Calculated properties

With r2SCAN meta-GGA, we obtain for the Sr-Mg-In compound Sr3MgIn2 (space group P4/mmm) a distance to the convex hull of 46 meV/atom, an E_coh of 2.37 eV atom⁻¹, a density of states at the Fermi energy of 0.63 per eV per atom, a band-structure Sommerfeld coefficient γ_band of 8.94 mJ/(mol K²) and a D_calc of 4.15 g/cm3.
With r2SCAN meta-GGA, we obtain for Ba3Ru(CN)3 (space group P6_3/m) a distance to the convex hull of 0.0 meV/atom, an E_coh of 5.66 eV atom⁻¹, a density of states at the Fermi energy of 0.21 per eV per atom, a band-structure Sommerfeld coefficient γ_band of 4.9 mJ/(mol K²) and a D_calc of 4.55 g/cm3.
With r²SCAN+rVV10, we obtain for PtTe5 (space group P2/m) a distance to the convex hull of 39 meV/atom, an E_coh of 3.28 eV atom⁻¹, a density of states at the Fermi energy of 0.27 per eV per atom, a band-structure Sommerfeld coefficient γ_band of 3.78 mJ/(mol K²), a D_calc of 7.91 g/cm3 and a ΔHf (incl. SOC) of -0.160 eV atom⁻¹.
Calculations on the Ti-Fe-Ir compound TiFe4Ir (space group F-43m) with r2SCAN meta-GGA yield a distance to the convex hull of 116 meV/atom, an E_coh of 5.28 eV atom⁻¹, a density of states at the Fermi energy of 0.83 per eV per atom, a band-structure Sommerfeld coefficient γ_band of 11.70 mJ/(mol K²), a D_calc of 9.99 g/cm3 and a ΔHf (incl. SOC) of -0.205 eV atom⁻¹.
Calculations on SrY3(BO3)4 (space group R32) with r2SCAN meta-GGA yield a distance to the convex hull of 81 meV/atom, an E_coh of 6.78 eV atom⁻¹, a density of states at the Fermi energy of 0.45 per eV per atom, a band-structure Sommerfeld coefficient γ_band of 21.4 mJ/(mol K²) and a D_calc of 3.79 g/cm3.
With r2SCAN meta-GGA, we obtain for the Ti-V-Zn compound TiVZn4 (space group P4/mmm) a distance to the convex hull of 64 meV/atom, an E_coh of 2.68 eV atom⁻¹, a density of states at the Fermi energy of 0.31 per eV per atom, a band-structure Sommerfeld coefficient γ_band of 4.38 mJ/(mol K²) and a D_calc of 7.02 g/cm3.
With r2SCAN meta-GGA, we obtain for Lu2NiSn6 (space group Cmmm) a distance to the convex hull of 1 meV/atom, an E_coh of 4.05 eV atom⁻¹, a density of states at the Fermi energy of 0.31 per eV per atom, a band-structure Sommerfeld coefficient γ_band of 6.66 mJ/(mol K²), a D_calc of 8.86 g/cm3 and a ΔHf (incl. SOC) of -0.392 eV atom⁻¹.
With r2SCAN meta-GGA, we obtain for Zr6CuSn2 (space group P-62m) a distance to the convex hull of 12 meV/atom, an E_coh of 5.36 eV atom⁻¹, a density of states at the Fermi energy of 0.86 per eV per atom, a band-structure Sommerfeld coefficient γ_band of 18.18 mJ/(mol K²), a D_calc of 7.17 g/cm3 and a ΔHf (incl. SOC) of -0.408 eV atom⁻¹.
With r2SCAN meta-GGA, we obtain for Mg5MnSe6 (space group C2/m) an isochoric heat capacity CV at T = 50 K of 85 J/(mol K), an isochoric heat capacity CV at T = 100 K of 197 J/(mol K), an isochoric heat capacity CV at T = 200 K of 265 J/(mol K), an isochoric heat capacity CV at T = 298 K of 283 J/(mol K), an isochoric heat capacity CV at T = 600 K of 295 J/(mol K) and an isochoric heat capacity CV at T = 1000 K of 298 J/(mol K).
With r²SCAN+rVV10, harmonic, at constant volume, we obtain for Ag2CdGeSe4 (space group I-4) a harmonic heat capacity CV at 298 K (r2SCAN) of 191.2 J/(mol K).
With PET-OMAD-S (machine-learned potential), we obtain for potassium tin niobium oxide (K2SnNbO6) (space group Fm-3m) a softest optical mode frequency at q = 0 (negative if unstable) of 131.2 cm⁻¹, a directionally averaged linear coefficient of thermal expansion (CTE) at 300 K of 6.878 ppm/°C, a Grüneisen coefficient at a temperature of 300 K of 1.169, a heat capacity Cp at 300 K of 211.4 J/(mol K) and an entropy (298.15 K) of 236.0 J/(mol K).
Calculations on InSbS (space group Cm) with r²SCAN+rVV10 yield an isochoric heat capacity CV at T = 50 K of 29.4 J/(mol K), an isochoric heat capacity CV at T = 100 K of 50.7 J/(mol K), an isochoric heat capacity CV at T = 200 K of 66.3 J/(mol K), an isochoric heat capacity CV at T = 298 K of 70.8 J/(mol K), an isochoric heat capacity CV at T = 600 K of 73.8 J/(mol K) and an isochoric heat capacity CV at T = 1000 K of 74.4 J/(mol K).
With r²SCAN+rVV10, we obtain for dysprosium antimonide (Dy4Sb3) (space group I-43d) (remark: 4f levels left out) a distance to the convex hull of 36 meV/atom, a density of states at the Fermi energy of 0.91 per eV per atom, a band-structure Sommerfeld coefficient γ_band of 15.05 mJ/(mol K²), a D_calc of 8.91 g/cm3 and a ΔHf (incl. SOC) of -1.197 eV atom⁻¹.
With PBEsol+DMFT at 600 K with a fixed double counting, paramagnetic, we obtain for scandium iron telluride (Sc6FeTe2) (space group P-62m) (double counting: fixed, kelvin: 600) a DMFT gap in the paramagnetic phase of 0.0 eV, a DFT+DMFT mass enhancement factor of 1.10, a γ_DMFT per f.u. of 24.7 mJ/(mol K²), a maximum single-axis long-lived local moment of the paramagnetic phase from DMFT of 0.40 Bohr magnetons and a largest unscreened (instantaneous) local moment along one axis within DMFT of 1.87 Bohr magnetons. Experimentally, Sc6FeTe2 (P-62m) has a band gap of 0 eV (a metal, no gap) and a Sommerfeld coefficient of 72.99 mJ/(mol K²) (from 1.9 to 3.5 K, from the heat capacity, on a polycrystal).
Calculations on ScCuB (space group Cmcm) with r2SCAN meta-GGA yield a distance to the convex hull of 68 meV/atom, an E_coh of 5.21 eV atom⁻¹, a density of states at the Fermi energy of 0.31 per eV per atom, a band-structure Sommerfeld coefficient γ_band of 2.22 mJ/(mol K²) and a D_calc of 5.29 g/cm3.
With r2SCAN meta-GGA, we obtain for the Hf-Ti-In compound Hf2Ti3In2 (space group C2/m) a distance to the convex hull of 62 meV/atom, an E_coh of 4.66 eV atom⁻¹, a density of states at the Fermi energy of 0.64 per eV per atom, a band-structure Sommerfeld coefficient γ_band of 10.50 mJ/(mol K²), a D_calc of 8.67 g/cm3 and a ΔHf (incl. SOC) of -0.149 eV atom⁻¹.
Calculations on sodium manganese bromide (Na3Mn2Br8) (space group C2/m) with r²SCAN+U+rVV10 yield a distance to the convex hull of 77 meV/atom, a density of states at the Fermi energy of 0.43 per eV per atom, a band-structure Sommerfeld coefficient γ_band of 13.3 mJ/(mol K²) and a D_calc of 3.86 g/cm3.
Calculations on glassy Fe0.79Si0.05P0.16 with r2SCAN meta-GGA (remark: a learned potential made the glass) yield a S_vib(300 K) of 3.39 k_B per atom and a zero-point energy of 40.3 meV/atom.
Calculations on Zr3Rh2Sn3 (space group P-62m) with r2SCAN meta-GGA yield a distance to the convex hull of 89 meV/atom, an E_coh of 5.41 eV atom⁻¹, a density of states at the Fermi energy of 0.58 per eV per atom, a band-structure Sommerfeld coefficient γ_band of 10.96 mJ/(mol K²), a D_calc of 8.60 g/cm3 and a ΔHf (incl. SOC) of -0.688 eV atom⁻¹.
With PET-OMAD-S (machine-learned potential), we obtain for TaRhSn (space group F-43m) a softest optical mode frequency at q = 0 (negative if unstable) of 166.2 cm⁻¹, a directionally averaged linear coefficient of thermal expansion (CTE) at 300 K of 7.004 ppm/°C, a Grüneisen coefficient at a temperature of 300 K of 1.789, a heat capacity Cp at 300 K of 71.55 J/(mol K) and an entropy (298.15 K) of 100.23 J/(mol K).
Calculations on iridium ruthenium selenide (Ir3RuSe8) (space group R-3) with PBEsol+DMFT yield a γel of 26.15 mJ/(mol K²).
With r2SCAN meta-GGA, we obtain for the Ca-Y-Zn compound CaYZn3 (space group Cmcm) a distance to the convex hull of 30 meV/atom, an E_coh of 2.47 eV atom⁻¹, a density of states at the Fermi energy of 0.75 per eV per atom, a band-structure Sommerfeld coefficient γ_band of 8.80 mJ/(mol K²) and a D_calc of 4.85 g/cm3.
Calculations on the Pt-Cu compound PtCu3 (space group P6_3/mmc) with r2SCAN meta-GGA yield an entropy (298.15 K) of 139.48 J/(mol K).
Calculations on BaSn2 (space group P-3m1) with r2SCAN meta-GGA yield an isochoric heat capacity CV at T = 50 K of 42.6 J/(mol K), an isochoric heat capacity CV at T = 100 K of 63.3 J/(mol K), an isochoric heat capacity CV at T = 200 K of 71.7 J/(mol K), an isochoric heat capacity CV at T = 298 K of 73.2 J/(mol K), an isochoric heat capacity CV at T = 600 K of 74.4 J/(mol K) and an isochoric heat capacity CV at T = 1000 K of 74.7 J/(mol K).